ordered In0.75Ga0.25P in P-43m was studied in r2SCAN + SOC, where its r2SCAN band gap with spin-orbit coupling equals 1.19 eV. When In0.75Ga0.25P (P63mc) is measured, the band gap is 1.6 eV (nanostructure, 10 K, photoluminescence assigned to band-to-band emission).
Within r2SCAN+rVV10, SrPd2Bi3 in C2/m is found to have a volume-normalized absorption cross section of a small nanosphere in water (400–700 nm) of 20 μm²/μm³ and a volume-normalized absorption cross section of a small nanosphere in water (700–1350 nm) of 4.6 μm²/μm³.
MgAg5 in P-62m was studied in r²SCAN, where its volume equals 17 Å³/atom.
Within r²SCAN, W3Ta2NbPt6 in C2/m is found to have an E_form of -0.4 eV atom⁻¹.
Within r²SCAN, Ca6Ni2Cu in Immm is found to have an imaginary dielectric function ε2 (interband only) at 3 eV of 5.4 and an imaginary dielectric function ε2 (interband only) at 5 eV of 2.3.
Pb2CdSnSe4 in R3m (-0.8% uniaxial deformation along [0001]) was studied in MACE-MPA-0 (machine-learned potential), where its volume equals 28 Å³/atom.
Within r²SCAN, YAgCr2O8 in I-4 (for T = 300 K) is found to have a phonon thermal conductivity in the a direction inside one 100 nm grain of 2.1 W/m-K, a b-axis κph within one 100 nm crystallite of 2.1 W/m-K and a lattice thermal conductivity along the c axis within a single 100 nm grain of 1.5 W/m-K.
Y3AlSi3 in Cmcm was studied in r²SCAN, where its Vzz(Al) equals -1.78 ×10²¹ V/m², its Al quadrupolar asymmetry parameter ηQ equals 0.23, its magnitude of CQ(Al) equals 6.33 MHz and its max. NQR freq. (Al) equals 1.88 MHz.